Calculated properties

* Nb₃TaVN₅ (#8), +2% isotropic strain within the (001) plane: r2SCAN meta-GGA volume 10.7 Å³/atom
* mullite-type Bi₂Fe₄O₉: r2SCANh largest atomic moment 3.94 μB, magnetisation 0.00 T, lead of parallel spins over the best other order -209 meV per magnetic atom [experimental value: ordered moment 3.52 μB (single crystal, for Fe, 15 K, single-crystal neutron diffraction)]
* LaRh₂P₂ (#129): r2SCAN meta-GGA shear modulus 72.7 GPa, Young's modulus 190 GPa, Poisson ratio 0.30, density 7.96 g/cm³, hydrostatic bulk modulus 162 GPa, universal anisotropy index 0.13
* Mg₂Pd₅Al (#55): r2SCAN meta-GGA volume 14.9 Å³/atom
* BaZn(TeO₃)Cl₂ (#62): r2SCAN meta-GGA electron effective mass 3.40 m_e
* Au(SeH)Se (#12): r2SCAN+rVV10 volume 20.3 Å³/atom
* caesium platinide (Cs₂Pt) (#194): r2SCAN meta-GGA bulk over shear modulus 2.60, longitudinal sound speed 1.95 km/s, transverse sound speed 0.98 km/s, mean sound speed 1.10 km/s, Debye temperature 97 K, minimum lattice thermal conductivity 0.19 W/(m K)
* CuAg₂Au₂Zn (#26): r2SCAN meta-GGA states at the Fermi level per eV per atom of its element (Cu 3d) 0.079, states at the Fermi level per eV per atom of its element (Ag 4d) 0.035, states at the Fermi level per eV per atom of its element (Au 5d) 0.057, states at the Fermi level per eV per atom of its element (Zn 3d) 0.005
* rock-salt caesium bromide, n-type carriers: HSE06 + spin-orbit coupling Seebeck coefficient at 600 K (doping 1e+18 per cm³) -458 μV/K, Seebeck coefficient at 600 K (doping 1e+19 per cm³) -264 μV/K, Seebeck coefficient at 600 K (doping 1e+20 per cm³) -101 μV/K
* La₂BiNiO₆ (#14): r2SCAN+U electrons per atom (filled shells, La 5d) 1.1, band centre from the Fermi level (filled shells, La 5d) -3.73 eV, electrons per atom (filled shells, La 4f) 0.2, band centre from the Fermi level (filled shells, La 4f) -2.86 eV, electrons per atom (filled shells, Bi 6s) 1.4, band centre from the Fermi level (filled shells, Bi 6s) -8.90 eV
* rutile-type manganese difluoride: r2SCAN+U (remark: without LO-TO splitting) highest zone-center phonon 475 cm-1 [experimental value: highest zone-centre phonon 476 cm⁻¹ (polarized Raman scattering at room temperature)]
* YbPo (#225): r2SCAN meta-GGA magnetic moment 0.00 μB/atom
* MoNiP (#189), V_Mo⁰, Mo-rich chemical potentials: r2SCAN meta-GGA formation energy 0.33 eV
* LaAlWO6 (P312): r2SCAN meta-GGA strongest Raman line 823 cm-1, strongest Raman line percent of area 40, strongest Raman line efficiency 260 ×10⁻⁹ per cm per sr, total Raman efficiency 660 ×10⁻⁹ per cm per sr, mean electronic permittivity 4.14
* Gd₂V₂O₇ (#227), (331) surface, O termination above O, 2 Gd (out of Gd₃VO₄) and O and, on the other side, GdVO₄ (out of Gd₃VO₄) termination above 2 O: r2SCAN meta-GGA mean surface energy 0.96 J/m², mean tensile surface stress averaged over directions 1.0 N/m
* HfRhAu (#129): r2SCAN meta-GGA colour CIELAB (L*) 70, colour CIELAB (a*) -5, colour CIELAB (b*) -3, colour CIELAB (C*) 5
* MgCdSi₂P₄ (#82): r2SCAN meta-GGA formation energy -0.41 eV/atom
* MnFe2Ni2 (R-3m): r2SCAN+rVV10 magnetic moment 2.21 μB/atom
* La3Pt3Bi4 (I-43d): r2SCAN+rVV10 volume 26.3 Å³/atom
* HfWNb₂C₄ (#47): optPBE-vdW density of states within about 0.2 eV of the Fermi level 0.348 states/eV per atom
* cubic KY₃F₁₀, Hf_Y: r2SCAN with HSE06 band edges zero phonon line (hole capture at charge 0) 7.76 eV, relaxation energy (hole capture at charge 0) 1.73 eV, mean phonon energy (hole capture at charge 0) 45 meV, lower bound on the Huang Rhys factor (hole capture at charge 0) 39.0, classical barrier to nonradiative capture (hole capture at charge 0) 5.23 eV, emission peak if radiative (hole capture at charge 0) 6.02 eV
* Ag₅Zn₂Ga₄ (#12): r2SCAN meta-GGA width of hyperbolic range 0.00 eV, mean interband ε2 from 800 to 2500 nm 63
* Ag2Fe4S7 (P21): r2SCAN meta-GGA shear modulus 16 GPa, Young's modulus 41 GPa
* CaNi₂O₄ (#15): r2SCAN+U Neel temperature 16 K, mean field temperature 24 K, Curie Weiss temperature -8.3 K, magnon bandwidth 18 meV, fastest magnon speed 3.7 km/s, slowest magnon speed 2.9 km/s